DFT results

compound; space group; case; functional; remark; result; measured
beta-Al3Dy; R-3m, rhombohedral; -; PBEsol; -; mean atomic volume 19 Å³ per atom; -
strontium yttrium gold silicide (SrYAuSi3); Fmmm, orthorhombic; -; r²SCAN; metallic, and in good metals electrons carry most of the heat; "B/G ratio 1.53; vl 5.24 km s⁻¹; transverse acoustic velocity 3.10 km s⁻¹; average sound velocity 3.43 km s⁻¹; Debye temperature 368 K; minimum lattice thermal conductivity 0.82 W/m·K"; -
tetragonal ADA (ADA); -; -; HSEsol; -; mean atomic volume 9 Å³ per atom; volume 9.53 Å³/atom (diffraction)
vanadium manganese ruthenium silicide (VMnRuSi); F-43m, cubic; -; r²SCAN; -; "ε′(633 nm) 28; imaginary dielectric function ε2(633 nm) 49"; -
Pb3SSeTe; P3m1, trigonal; -; GLLB-SC; -; effective mass of electrons 0.16 m_e; -
Ti-Ir-Ni-Al compound Ti3Ir2NiAl3; P-62m, hexagonal; -; SevenNet-l3i5 (machine-learned potential); -; lowest zone-centre optic mode frequency (negative when imaginary) 68.50 1/cm; -
cobalt gallium germanide (Co4Ga3Ge); R3, rhombohedral; -; r²SCAN; -; "number of electrons in occupied 3d states per Co atom 7.9; centroid of the occupied Co 3d PDOS (EF = 0) -1.74 eV; number of electrons in occupied 4s states per Ga atom 1.1; centroid of the occupied Ga 4s PDOS (EF = 0) -6.95 eV; number of electrons in occupied 4p states per Ga atom 2.3; centroid of the occupied Ga 4p PDOS (EF = 0) -4.16 eV"; -
Y-Ni-Pd compound Y2NiPd; P21/m, monoclinic; -; r²SCAN; -; "magnitude of the Pd quadrupole coupling constant 80.7 MHz; highest nuclear quadrupole resonance frequency of palladium 22.1 MHz"; -
tantalum rhodium phosphide (TaRhP); Pnma, orthorhombic; -; r²SCAN; -; mean atomic volume 14 Å³ per atom; -
Y-Nb-Pt-Sn compound YNbPt2Sn2; Pmn21, orthorhombic; hole transport; HSE06 + spin-orbit coupling; -; "maximum PF/τ at room temperature 6.6 ×10¹⁰ W/(m K² s); maximum PF/τ at 600 K 13 ×10¹⁰ W/(m K² s); maximum PF/τ at 900 K 20 ×10¹⁰ W/(m K² s)"; -
gold technetium bromide (Au2TcBr6); C2/c, monoclinic; -; r2SCAN+rVV10; -; "minimum Tc–Br interatomic distance 2.41 Å; minimum Au–Br interatomic distance 2.44 Å"; -
Cu2SiTe3; Pnnm; (011) surface; r²SCAN; -; surface energy 0.2 J m⁻²; -
thallium zirconium tin selenide (Tl2Zr2SnSe6); C2/m, monoclinic; -; r2SCAN+rVV10; -; "effective hole mass along a direction tilted 2° from the normal to the b–c plane 0.35 m_e; b-axis hole mass mh,b 0.70 m_e; hole eff. mass (2° from c) 0.80 m_e"; -
magnesium selenide (MgSe2); Pnnm, orthorhombic; (001) facet, a half-occupied layer of MgSe2 termination above MgSe2; r²SCAN; -; "outward displacement of the outermost Mg atoms relative to the slab centre -0.50 Å; outward displacement of the outermost Se atoms relative to the slab centre 0.03 Å"; -
BaIr12B6; R-3m; -; r²SCAN; -; "unscreened free-carrier plasma energy ħω_p 2.87 eV; minimum Drude plasma frequency over polarization directions 2.70 eV; solar absorptance αs (opaque) 42 %; T_vis of a 10 nm film 18 %; hyperbolic bandwidth 0.00 eV; absorptive part ε2 of the interband dielectric function averaged from 800 to 2500 nm 39"; -
Rb2AgPdF6; Fm-3m; -; r²SCAN; -; "minimum Pd–F interatomic distance 2.07 Å; minimum Ag–F interatomic distance 2.27 Å; minimum Rb–F interatomic distance 3.07 Å"; -
vanadium aluminum nitride (V2AlN); P63/mmc, hexagonal; -; r²SCAN; -; "mean Bader charge on vanadium atoms 0.93 e; mean Bader charge on aluminum atoms -0.16 e; mean Bader charge on nitrogen atoms -1.69 e"; -
amorphous Zr67Cu28Al5; -; -; r²SCAN; a learned potential made the glass; mass density (ρ) 6.80 g/cc; -
strontium nickel arsenide (SrNi5As3); Cmcm, orthorhombic; (010) facet, spin-unpolarized; r²SCAN; -; workfunction 3.8 eV; -
ZnS; P3m1; -; r²SCAN; -; "hole eff. mass (ab plane) 1.1 m_e; hole effective mass along [001] 2.5 m_e"; "ZnS (wurtzite, P63mc): hole mass 1.4 m_e (along c, top valence band (Γ9), approximate); ZnS (α, P63mc): hole mass 0.5 m_e (in the basal plane)"
monoclinic HfO2; P21/c; Sr on Hf's site next to Ti on Hf's site; HSE06; shallow levels aren't counted; lowest stable charge state -3 e; -
AlGeSe; R-3m, rhombohedral; -; r2SCAN+rVV10; the crystal is unstable; reaction energy for release of solid selenium 1.73 eV per Se atom; -
C2/c SrSiO3 (10-1)/R-3m NiBr2 (0001) junction; -; -; r2SCAN+rVV10; -; "work of interfacial separation 0.201 J m⁻²; shortest interfacial contact distance 2.97 Å; interface dipole (ID) 0.108 eV"; -
Mg-Co-Ni compound MgCoNi; Cmcm, orthorhombic; -; r²SCAN; -; "max. atomic moment 1.82 μ_B; saturation magnetisation μ_0M_s 0.62 T; absolute spin polarisation at the Fermi level 40 %; energy gain of the FM state over the most stable alternative spin configuration 17 meV per magnetic atom"; -
Dy2Ti2O5Se2; I4/mmm; -; r²SCAN; 4f levels left out; "hull distance 0.0 meV atom⁻¹; calculated density 6.34 g/cc"; -
Fe-Co-Au compound FeCo3Au3; Cm, monoclinic; -3% [100] uniaxial strain; HSE06; -; calculated band gap Eg 0.0 eV; -
yttrium manganese selenide (YMn4Se8); R-3m, rhombohedral; -; r²SCAN; -; "EFG Vzz (Y) -3.99 ×10²¹ V/m²; electric field gradient asymmetry η at the yttrium nucleus 0.00"; -
lanthanum silver fluoride (LaAg3F12); R-3c, rhombohedral; -; r²SCAN; -; "EFG Vzz (Ag) -19.5 ×10²¹ V/m²; electric field gradient asymmetry η at the silver nucleus 0.13; EFG Vzz (La) 14.1 ×10²¹ V/m²; electric field gradient asymmetry η at the lanthanum nucleus 0.00; magnitude of the La quadrupole coupling constant 70.1 MHz; highest nuclear quadrupole resonance frequency of lanthanum 15.0 MHz"; -
terbium platinum iodide (Tb7PtI12); R-3, rhombohedral; -; r2SCAN+rVV10 shifted to the HSE06 gap; 4f levels left out; "calculated absorption onset energy minus bandgap 0.15 eV; photon energy at which the direct absorption coefficient reaches 10 μm⁻¹ 1.15 eV; coefficient of direct absorption for 589 nm light 17 per μm; ideal PCE at 0.5 μm absorber thickness (direct transitions only) 11.5 %"; -
ZnHgAsBr; Pna21, orthorhombic; -; r²SCAN; -; "calculated density 5.85 g/cc; energy above the convex hull of competing phases 6 meV atom⁻¹; cohesion energy 2.00 eV atom⁻¹"; -
strontium calcium copper antimonide (SrCaCuSb2); Cmc21, orthorhombic; -; r2SCAN+rVV10; -; "elastic tensor component C11 96.6 GPa; elastic tensor component C12 40.2 GPa; elastic tensor component C13 31.5 GPa; elastic tensor component C22 80.4 GPa; elastic tensor component C23 24.8 GPa; elastic tensor component C33 47.6 GPa"; -
Hf-Ti-Fe-Ni compound HfTi5Fe4Ni2; I4/mmm, tetragonal; -; PBEsol; -; "aggregate compressional wave velocity VP 5.906 km s⁻¹; transverse acoustic velocity vT in polycrystalline form 2.866 km s⁻¹; θD from the mean sound velocity 407.1 K"; -